Computed values

orthorhombic CsLuInAsTe$_2$ in #63 was studied in r²SCAN+rVV10, where its mean atomic volume equals 33.9 A^3/atom.
Within r²SCAN+U, hexagonal Ba$_2$NiRhO$_6$ in #186 is found to have a mean atomic volume of 13.5 A^3/atom.
Cs₂NaSbCl₆ double perovskite in Fm-3m, #225 was studied in PBEsol, where its mean atomic volume equals 30.7 A^3/atom.
Within GFN1-xTB (tight binding), Sn2CSi5 in Cm is found to have a mean atomic volume of 21.1 A^3/atom.
NiB in Cmcm (-1.2% biaxial strain in the (100) plane) was studied in LDA, where its mean atomic volume equals 7.6 A^3/atom. In experiments on unstrained NiB (Cmcm), the volume is 8.02 Å³/atom (diffraction).
Within PBE, CsCl-type PdCu ((110) in-plane biaxial strain of +1.5%) is found to have a mean atomic volume of 13.9 A^3/atom. Measurements on unstrained PdCu (Pm-3m) find a volume of 13.34 Å³/atom (diffraction).
hexagonal Li$_3$BiF$_6$ in #176 was studied in HSEsol, where its mean atomic volume equals 11.9 A^3/atom.
Hf2TiSiO8 in Imm2 was studied in PBEsol, where its mean atomic volume equals 10.7 A^3/atom.
Within r²SCAN, monoclinic Ca$_2$N$_2$(CN$_2$) in #12 is found to have a mean atomic volume of 13.7 A^3/atom.
Within TPSS, cubic sodium hexafluoroantimonate(V) (NaSbF$_6$) in #225 (ε_[111] = +3%, uniaxial) is found to have a mean atomic volume of 19.0 A^3/atom. As measured, unstrained NaSbF6 (Fm-3m) has a volume of 17.13 Å³/atom (diffraction).
Within PBEsol, LaB2C4 in Cc is found to have a mean atomic volume of 11.8 A^3/atom.
Within r²SCAN+rVV10, monoclinic HgGa$_2$Te$_2$Br$_4$ in #10 is found to have a mean atomic volume of 33.2 A^3/atom.
rock-salt calcium sulphide in #225 was studied in PBEsol, where its mean atomic volume equals 22.3 A^3/atom. Experiment gives it a volume of 23.03 Å³/atom (diffraction).
trigonal TaSeS in #156 was studied in vdW-DF3-opt2, where its mean atomic volume equals 20.2 A^3/atom.
hexagonal CaMnVTe$_3$ in #187 was studied in r²SCAN+rVV10, where its mean atomic volume equals 26.1 A^3/atom.
cubic metallic lithium (Li) in #229 was studied in WC, where its mean atomic volume equals 20.1 A^3/atom. When Li (Im-3m) is measured, the volume is 21.61 Å³/atom (293 K, diffraction).
zinc-blende gallium(III) phosphide in #216 (at 1 GPa) was studied in GFN1-xTB (tight binding), where its mean atomic volume equals 22.2 A^3/atom. Experimentally, GaP (F-43m) at ambient pressure has a volume of 20.24 Å³/atom (diffraction).
Within r²SCAN+U, CrVF5 in C2/c is found to have a mean atomic volume of 13.1 A^3/atom.
Within PBEsol, NaTl-type LiCd in Fd-3m is found to have a mean atomic volume of 18.0 A^3/atom.
epsilon-titanium dihydride in #139 was studied in PBEsol, where its mean atomic volume equals 7.0 A^3/atom. When it is measured, the volume is 7.25 Å³/atom (diffraction).
tetragonal Sr$_2$ZrRuO$_6$ in #87 was studied in MACE-MPA-0 (machine-learned potential), where its mean atomic volume equals 13.5 A^3/atom.
Within PBEsol, ilmenite-type magnesium metastannate is found to have a mean atomic volume of 11.3 A^3/atom.
cubic Zr$_2$RuPd in #225 was studied in r²SCAN, where its mean atomic volume equals 17.9 A^3/atom.
Within r²SCAN, hexagonal LiYPb in #186 is found to have a mean atomic volume of 23.9 A^3/atom.